Calculated properties

Q: What does r2SCAN give for amorphous Tb0.7P0.3O1.1N0.47 on GaN (remark: a learned potential made the glass)?
A: The dielectric layer mass density is 6.589 g/cm³ and the optical permittivity of the dielectric is 3.850.

Q: What does HSE06 give for Hg1 Mg1 S2 in I-42d?
A: The ε∞ is 5.20, the index of refraction is 2.28, the birefringence magnitude is 0.019, the below-bandgap Fresnel reflectance is 0.152 and the electronic part of the polarisability (αel) is 13.5 Å³ per formula unit.

Task: estimate the r²SCAN+rVV10 result for Br6 La1 Mg1 Tl1 in P-31c.
Answer: EFG asymmetry parameter η at the Mg site 0.00, modulus of the magnesium nuclear quadrupole coupling e²Qq/h 0.666 MHz, position of the highest-frequency peak in the magnesium NQR spectrum 0.200 MHz, Vzz at the Br nucleus -9.55 ×10²¹ V/m², EFG asymmetry parameter η at the Br site 0.62 and modulus of the bromine nuclear quadrupole coupling e²Qq/h 71.3 MHz

Task: estimate the r²SCAN+rVV10 result for Ce1 Pu3 S8 Tl4 in R-3m.
Answer: magnetic moment per atom 1.00 μ_B/atom

Q: What does r2SCAN give for La3 Sn7 in Cmmm?
A: The plasma frequency along the a axis is 4.0 eV, the plasma energy ħω_p in the b direction is 2.8 eV and the plasma energy along the c axis is 3.5 eV.

Q: What does r²SCAN+rVV10 with HSE06 band edges give for a film of trigonal SiO2 (10-10) on monoclinic BiVO4 (010)?
A: The valence band step from the substrate to the film is -1.48 eV and the conduction band step from the substrate to the film is 3.24 eV.

Task: estimate the r²SCAN+rVV10 result for amorphous B58Ge18Si18Zn6 oxide (remark: a learned potential made the glass; the cells have voids).
Answer: electronic dielectric constant εel 2.29 and relative permittivity εr (static) 4.29

Q: What does r2SCAN give for Ni16 Si7 Ta6 in Fm-3m?
A: The Vzz at the Ta nucleus is 12.5 ×10²¹ V/m², the EFG asymmetry parameter η at the Ta site is 0.00, the modulus of the tantalum nuclear quadrupole coupling e²Qq/h is 957 MHz and the position of the highest-frequency peak in the tantalum NQR spectrum is 205 MHz.

When Na1 O5 V2 (Pmmn) is measured, the volume is 12.25 Å³/atom (295 K, diffraction).
Q: What does PBEsol give for Na1 O5 V2 in P2_1/m?
A: The atomic volume is 15.6 Å³/atom.

Task: estimate the r2SCAN result for the (10-10) surface of Mg18 O1 S18 Se17 Zn18 in P3m1.
Answer: specific surface energy 0.49 J/m2

Task: estimate the r²SCAN with HSE06 band edges result for Al on the Mg site in Cu2 Mg1 S4 Si1 in I-42m (remark: further charges may be stable).
Answer: unpaired electron count at charge +1 0.00 and unpaired electron count at charge 0 1

Task: estimate the MACE-MPA-0 (machine-learned potential) result for Mg1 Rh2 Si1 in P4/mmm.
Answer: lowest Γ-point phonon frequency excluding acoustic modes (imaginary reported as negative) 100.1 1/cm

Q: What does r2SCAN give for F5 O1 Rb3 Ru1 in I4mm?
A: The Vzz at the Ru nucleus is 6.44 ×10²¹ V/m², the EFG asymmetry parameter η at the Ru site is 0.00, the modulus of the ruthenium nuclear quadrupole coupling e²Qq/h is 71.6 MHz, the position of the highest-frequency peak in the ruthenium NQR spectrum is 21.5 MHz, the Vzz at the O nucleus is 4.18 ×10²¹ V/m² and the EFG asymmetry parameter η at the O site is 0.00.

Task: estimate the PBEsol result for the (11-20) surface of Bi2 Cs1 Na5 in P3m1 (8.2 Å film) (remark: doubtful).
Answer: work function Φ 2.99 eV

Task: estimate the r2SCAN result for the (3-1-21) surface of Cd6 In1 Li12 in R-3.
Answer: work function Φ 3.04 eV

Task: estimate the r2SCAN result for Bi1 Sc1 Zr1 in P4/nmm.
Answer: electron–phonon coupling constant λ 0.46, Σλ_ν/λ for the three lowest phonon branches (ν = 1–3) 35 %, superconducting Tc 0.51 K, Tc^aniso 0.56 K, superconducting transition temperature from the McMillan formula 0.64 K and Allen–Dynes Tc 0.65 K